DFT results

Calculations on orthorhombic Mg2ZnS2Se (Cmc2_1, orthorhombic) with r2SCAN+D4 yield a mean electronic relative permittivity of 4.441 and a long-wavelength refractive index (mean over directions) of 2.107.
With r2SCAN+rVV10, we obtain for a (001) slab of monoclinic ScIn3Ti2Se10 (C2/m, monoclinic) a surface energy of 0.42 J/m2.
With r2SCAN+rVV10 with HSE06 band edges, we obtain for a Se atom occupying an As lattice site (Se_As) in monoclinic Ba2GeAs2 (P2_1/c, monoclinic) (site 4e at 0.24 0.6 0.66, in the growth that favours it most) (remark: further charges may be stable) a formation energy with Fermi level in mid gap of 1.16 eV.
With r2SCAN+rVV10 with HSE06 band edges, we obtain for a K atom occupying a Ba lattice site (K_Ba) in trigonal BaMg5Bi4 (P-3m1, trigonal) a transition level above valence band (0/-1) of 0.01 eV and a transition level below conduction band (0/-1) of 0.58 eV.
With r2SCAN+D3(BJ), we obtain for orthorhombic F (Fmmm, orthorhombic) a lowest optical phonon at the zone centre (negative if imaginary) of -60.35 cm⁻¹.
With DFT-r2SCAN, we obtain for orthorhombic Ca6PdZn2 (Immm, orthorhombic) a volume of 29.9 Å³/atom.
Calculations on In on Sn's site in ilmenite-type TiSnO3 (R-3) (in the growth that favours it most) with r2SCAN+rVV10 with HSE06 band edges (remark: further charges may be stable) yield a formation energy with Fermi level at valence band top (charge 0) of 1.04 eV and a formation energy with Fermi level at valence band top (charge -1) of 1.29 eV.
Calculations on rhombohedral Sc2InGaO6 (R3, rhombohedral) (R3 order with 33% unlike pairs) with DFT-PBEsol yield an energy relative to the R-3 order with 67% unlike pairs of -5.600 meV/atom.
Calculations on orthorhombic CaIrSn (Pnma, orthorhombic) with DFT-r2SCAN yield a mean Bader basin volume (Ca) of 13.5 Å³, a mean Bader basin volume (Ir) of 29.5 Å³ and a mean Bader basin volume (Sn) of 22.2 Å³.
With HSE06+D3, we obtain for HgN3 (P21/c) (at 1.5 GPa) a volume of 16.1 Å³/atom.
Calculations on tetragonal K4Mg3H10 (I4/mmm, tetragonal) with DFT-r2SCAN yield a bulk over shear modulus of 1.22, a longitudinal sound speed of 6.15 km/s, a transverse sound speed of 3.85 km/s, a mean sound speed of 4.24 km/s, a Debye temperature of 525 K and a minimum lattice thermal conductivity of 1.3 W/(m K).
With r2SCAN+rVV10, we obtain for cubic Th6OsCl15 (Im-3m, cubic) a net spin moment (with spin-orbit coupling) of 0.98 μB per formula unit.
Calculations on Sn2(BF4)F3 (Pnma) with r2SCAN+rVV10 yield a formation energy of -2.73 eV/atom.
With r2SCAN+rVV10, we obtain for ScSiTe3 (P-31m) (at 600 K) a lattice thermal conductivity of 2.4 W/(m K), an isotopically pure lattice thermal conductivity of 2.4 W/(m K), a lattice thermal conductivity in 100 nm grains of 1.7 W/(m K), a lattice thermal diffusivity of 1.8 mm²/s, an isochoric heat capacity of 1.33 MJ/(m³ K) and a heat capacity weighted anharmonic linewidth percent of frequency of 2.7.
With r2SCAN+rVV10, we obtain for a (010) slab of orthorhombic Gd3Ir (Pnma, orthorhombic) a work function of 2.79 eV.
Calculations on gamma-GaSe with HSE06+D3 yield a theoretical band gap of 1.74 eV. Experimentally, it has a band gap of 2.1 eV (Photoluminescence).
With r2SCAN+rVV10, we obtain for Bi4PdTe3 (R3m) a density of 8.84 g/cm³, an energy above competing phases of 90 meV/atom, a cohesive energy of 2.93 eV/atom and a states at Fermi level of 0.028 per eV per atom.
With r2SCAN with the coupling to phonons, we obtain for tetragonal ZrCu2Al5 (I4/mmm, tetragonal) a Sommerfeld coefficient γ in r2SCAN, with any correction for spin-orbit coupling of 5.69 mJ/(mol K²).
Calculations on C14H13AgN2O10 (P-1) with r2SCAN+rVV10 yield an electron density of states mass of 9.0 m_e, an effective density of conduction states at 300 K of 6.8e+20 per cm³, a distance to the next conduction band of 0.05 eV, a hole density of states mass of 18 m_e, an effective density of valence states at 300 K of 2e+21 per cm³ and a distance to the next valence band of 0.00 eV.
Calculations on a Sn atom occupying a Si lattice site (Sn_Si) in β-Si3N4 with PBE0 yield a transition level above valence band (0/-2) of 4.66 eV.
Calculations on MgAgAs-type ErPdSb with MS2 yield a formation energy of -1.14 eV/atom.
Calculations on orthorhombic NaMn2VF8 (Cmmm, orthorhombic) with r2SCAN with spin–orbit coupling yield a magnetic anisotropy constant of 0.23 MJ/m³ and a magnetic anisotropy energy of 0.076 meV per magnetic atom.
Calculations on B5P2AsSb2 (C2) with DFT-r2SCAN (remark: doubtful) yield a mean electron effective mass of 0.29 m_e.
Calculations on monoclinic La2IrAuGa (P2_1/m, monoclinic) with DFT-r2SCAN (remark: metallic, and in good metals electrons carry most of the heat) yield a bulk over shear modulus of 4.94, a longitudinal sound speed of 2.89 km/s, a transverse sound speed of 1.15 km/s, a mean sound speed of 1.31 km/s, a Debye temperature of 134 K and a minimum lattice thermal conductivity of 0.34 W/(m K).